At the r2SCAN+rVV10 with HSE06 band edges level, I-42d CuGaSe2(110) on F-43m AlP(110) shows a valence band discontinuity ΔEv (positive if higher in CuGaSe₂) of 0.67 eV.

At the DFT (LDA) level, tetragonal BaAg₂GaGe in I4mm, #107 (remark: without LO-TO splitting) shows a highest-frequency Γ mode without LO–TO splitting of 201 cm⁻¹.

According to vdW-DF3-opt2, orthorhombic La₆Cu₃Ni in Amm2, #38 (+1% uniaxial strain parallel to [010]) has a density of states within about 0.2 eV of the Fermi energy of 1.101 states/eV per atom.

At the r2SCAN+rVV10 level, Pm-3m ZrRh3(110) on P21/c Sr2B2O5(001) shows a minimum interfacial distance of 2.18 Å and an interface dipole of 2.11 eV.

According to r2SCAN+rVV10, I41/a HfGeO4(001) on R-3m Bi2Se3(0001) has a work per unit area to separate the interface into two free surfaces of 0.32 J/m^2, a minimum interfacial distance of 3.07 Å and an interface dipole of 0.17 eV.

According to DFT (r2SCAN), orthorhombic Sc₂AgZn₃ in Fmmm, #69 (remark: metallic, and in good metals electrons carry most of the heat) has a ratio of bulk modulus to shear modulus of 1.81, a longitudinal acoustic velocity of 4.93 km/s, a transverse sound velocity of 2.78 km/s, an average sound velocity of 3.09 km/s, a Debye temperature of 354 K and a minimum lattice thermal conductivity of 0.86 W/m·K.

At the DFT (r2SCAN) level, monoclinic CuTe₂Br in P2₁/c, #14 shows a band gap Eg neglecting spin-orbit coupling (r2SCAN) of 0.71 eV. In experiments on it, the optical gap is 1.2 eV (single crystal, 298 K, spectral reflectance).

According to DFT (r2SCAN), tetragonal AgMgPO₄ in I4̄, #82 has a principal EFG component Vzz at the Ag site of 5.80 ×10²¹ V/m², an electric field gradient asymmetry η at the silver nucleus of 0.00, a principal EFG component Vzz at the Mg site of 0.59 ×10²¹ V/m², an electric field gradient asymmetry η at the magnesium nucleus of 0.00, a Mg quadrupolar coupling constant CQ (absolute value) of 2.83 MHz and a position of the highest-frequency peak in the magnesium NQR spectrum of 0.848 MHz.

At the DFT (r2SCAN) level, TaNi2Te2 in Pnma shows a volume per atom of 20.8 Å³/atom. When it is measured, the volume is 19.68 Å³/atom (diffraction).

According to r2SCAN+rVV10, TaRu (101) [P4/mmm]/zirconium silicate (110) [I4₁/amd] (remark: this method failed a lab check: work of separation) has a work per unit area to separate the interface into two free surfaces of 1.86 J/m^2.

At the DFT (r2SCAN) level, hexagonal Ca₂NiZn₂P₃ in P6₃/mmc, #194 shows a per-atom electron population of the occupied Ni(3d) states of 9.0, an occupied Ni 3d band center relative to the Fermi level of -1.49 eV, a per-atom electron population of the occupied Zn(3d) states of 10, an occupied Zn 3d band center relative to the Fermi level of -7.28 eV, a per-atom electron population of the occupied P(3p) states of 4.7 and an occupied P 3p band center relative to the Fermi level of -2.90 eV.

According to r2SCAN shifted to the HSE06 gap, orthorhombic SrLa₃MgAlO₈ in Amm2, #38 has a refractive index n (λ → ∞) of 1.99, a high-frequency dielectric constant ε∞ of 3.97, a real refractive index (589 nm) of 2.03, a birefringence in the long-wavelength limit of 0.058, a Δn at 589 nm of 0.060 and a V-number of 41.

At the r2SCAN+rVV10 with HSE06 band edges level, a BaMg₂As₂ (0001) [P3̄m1]/molybdenum ditelluride (0001) [P6₃/mmc] junction shows a valence band discontinuity ΔEv (positive if higher in BaMg₂As₂) of 0.467 eV and a conduction band discontinuity ΔEc (positive if higher in BaMg₂As₂) of 0.832 eV.

At the HSEsol level, monoclinic Ca₂In₃GaTe₈ in Pm, #6 (under biaxial strain of +3.6% in the (010) plane) shows a lowest optical phonon frequency at Γ (imaginary shown as negative) of 20.77 cm⁻¹.

At the vdW-DF2 level, the (010) face of monoclinic Na₂UO₃ in C2/m, #12 (d_slab = 15.3 Å) shows a largest atomic spin magnetic moment of 1.914 Bohr magnetons.

At the hybrid DFT (HSE06) level, a pair made of Ga-site Si and Ga-site Be (SiGa–BeGa) in gallium arsenide shows a pairing energy (positive means attraction) for Fermi level at the valence band maximum of 0.28 eV, a pairing energy (positive means attraction) for Fermi level in the middle of the gap of 0.28 eV, a pairing energy (positive means attraction) for Fermi level at the conduction band minimum of 0.28 eV and a pairing energy (positive means attraction) for neutral defects of 1.63 eV.

According to DFT (r2SCAN), rhombohedral CaYAs₂ in R3̄m, #166 has a ΔHf of -1.41 eV/atom.

According to DD-r2SCANH, monoclinic CdI₃ in C2, #5 has a computed lowest direct bandgap of 3.525 eV and a 50th-percentile optical transition energy of 7.280 eV.

According to DFT (r2SCAN), hexagonal DyCo₆Ge₆ in P6/mmm, #191 has a % change in a per 1% change in cell volume of 0.38 and a Δc/c0 in percent at a ΔV/V0 of 1% of 0.24.

According to DFT (r2SCAN), PdTi6S12 in C2/m has an ε″ (interband, 3 eV) of 6.2 and an ε″ (interband, 5 eV) of 8.9.

At the DFT (LDA) level, antifluorite K2O in Fm-3m shows a ΔHf of -1.29 eV/atom. Experimentally, it has a formation enthalpy of -361.5 kJ/mol, or -1.249 eV/atom (298 K).

According to r2SCAN+rVV10, rhombohedral KNa₂PrCl₆ in R3, #146 has a volume per atom of 28.3 Å³/atom.

At the r2SCAN+rVV10 level, C8H12MnN10O2 in Cc shows a volume per atom of 9.7 Å³/atom.

At the a dielectric-dependent hybrid with spin–orbit coupling level, Ca0.5Pb0.5TiO3/Sr0.5Ca0.5TiO3 on SrTiO3(001) shows a valence band discontinuity ΔEv (positive if higher in Ca₀.₅Pb₀.₅TiO₃) of 1.246 eV, a computed bandgap of Ca₀.₅Pb₀.₅TiO₃ of 2.259 eV and a computed bandgap of Sr₀.₅Ca₀.₅TiO₃ of 3.636 eV.

At the DFT (r2SCAN) level, monoclinic Ca₂Ir₂Si in C2/c, #15 shows a single-crystal elastic constant C46 of 2.5 GPa.

At the TPSS level, trigonal CaSiTeO₆ in P312, #149 shows a volume per atom of 12.1 Å³/atom.

According to hybrid DFT (HSE06), monoclinic Mg₂Pt₃O₈ in C2/m, #12 has a computed VBM–CBM gap of 3.04 eV.

According to DFT (r2SCAN), tetragonal Ni₂RuPd in P4/mmm, #123 has a worst-axis resistivity scaling figure of merit ρ0 × λ of 11.2 ×10⁻¹⁶ Ω m².

According to DFT (r2SCAN), Sr3Au8 in Immm has a single-crystal elastic constant C44 of 12.1 GPa, a single-crystal elastic constant C55 of 17.8 GPa and a single-crystal elastic constant C66 of 18.8 GPa.

According to DFT (LDA), trigonal Ga₂Sb₂Te₅ in P3̄m1, #164 has a ΔHf of -0.13 eV/atom.

At the r2SCAN+U shifted to the HSE06 gap level, Na2Ni(SO4)2·4H2O in P21/c shows a refractive index n for 589 nm light polarised at 23° to the c axis of 1.54, an index of refraction at 33° to the a-axis for a wavelength of 589 nm of 1.55 and a refractive index nb at 589 nm of 1.55. Measurements on it find a refractive index of 1.518 (at 589 nm, middle principal value).

At the r2SCAN+U level, trigonal FeSnIrO₆ in P3̄1c, #163 shows an absolute local spin moment on Fe including SOC of 4.03 Bohr magnetons, an absolute local spin moment on Ir including SOC of 0.62 Bohr magnetons and a net spin moment with SOC of 3.27 μB per formula unit.